| Formula | Space group | System | Functional | Remark | Bulk modulus [GPa] | measured |
|---|---|---|---|---|---|---|
| Ag2NiPdF6 (silver nickel palladium fluoride) | P-1, triclinic | - | r²SCAN+U | - | 58 | - |
| LiOH | P4/nmm, tetragonal | - | r²SCAN+rVV10 | - | 26 | bulk modulus 11.4 GPa (neutron powder diffraction) |
| Ca2CrNbO6 (calcium chromium niobium oxide) | P2_1/c, monoclinic | - | r²SCAN+U | - | 182 | - |
| Hg2SnGeAs4 | I-4 | - | r²SCAN+rVV10 | - | 61 | - |
| Ba3STe2 | I4/mmm, tetragonal | - | GGA-PBEsol | - | 35 | - |
| MgAlB4 (magnesium aluminum boride) | P6/mmm, hexagonal | - | GGA-PBEsol | - | 177 | - |
| Ba5Y8Mn4O21 | I4/m | - | r²SCAN+U | - | 124 | - |
| InAl3S4 (indium aluminum sulfide) | P6_3mc, hexagonal | - | MACE-MPA-0+D3(BJ) (machine-learned potential) | - | 29 | - |
| Sc5Hf3As8 (scandium hafnium arsenide) | R-3m, rhombohedral | - | r²SCAN | - | 106 | - |
| La2GeS | R-3m, rhombohedral | - | r²SCAN+rVV10 | - | 66 | - |
| Mo2HfTaC2N2 | C2/m, monoclinic | - | PET-MAD-S 1.6 (machine-learned potential) | - | 274 | - |
| Rh7Bi4S4 | C2/m | - | r²SCAN | - | 123 | - |
| BaSr3Mn4O12 | P-6m2 | - | r²SCAN+U | - | 136 | - |
| Cu11O2(AsO4)6 | P-1, triclinic | - | r²SCAN+U | - | 87 | - |
| CaGa2GeO6 | R-3, rhombohedral | - | MACE-MPA-0 (machine-learned potential) | - | 106 | - |
| skutterudite RhSb3 | - | - | PET-OMAD, Reuss's bound at 300 K, on a structure that the potential relaxed and DFT didn't | - | 86 | bulk modulus 95 GPa (skutterudite, powder, 298 K, Birch fit below 10 GPa, B0' fixed at 6, high-pressure XRD) |
| MgTi2MnIr2Al2 | P-4m2, tetragonal | - | r²SCAN | - | 163 | - |
| Ti-Ta-Ni-Ga compound TiTaNiGa5 | P4/mmm, tetragonal | with the lattice vectors of TiTaNiAl5 | HSE | doubtful | 128 | - |
| TiTaC (titanium tantalum carbide) | C2/m, monoclinic | - | r²SCAN | - | 209 | - |
| La-Ag-Ga compound La2AgGa | P4/mmm, tetragonal | - | r²SCAN | - | 54 | - |
| Sc7Pd2Se2 (scandium palladium selenide) | Imm2, orthorhombic | - | r²SCAN | - | 85 | - |
| CoMnO4 | C2/m | - | r²SCAN+U+rVV10 | - | 77 | - |
| LaMo2Ge2C | P4/mmm, tetragonal | - | r²SCAN | - | 164 | - |
| TaCoGa | P-62m | - | r²SCAN | - | 207 | - |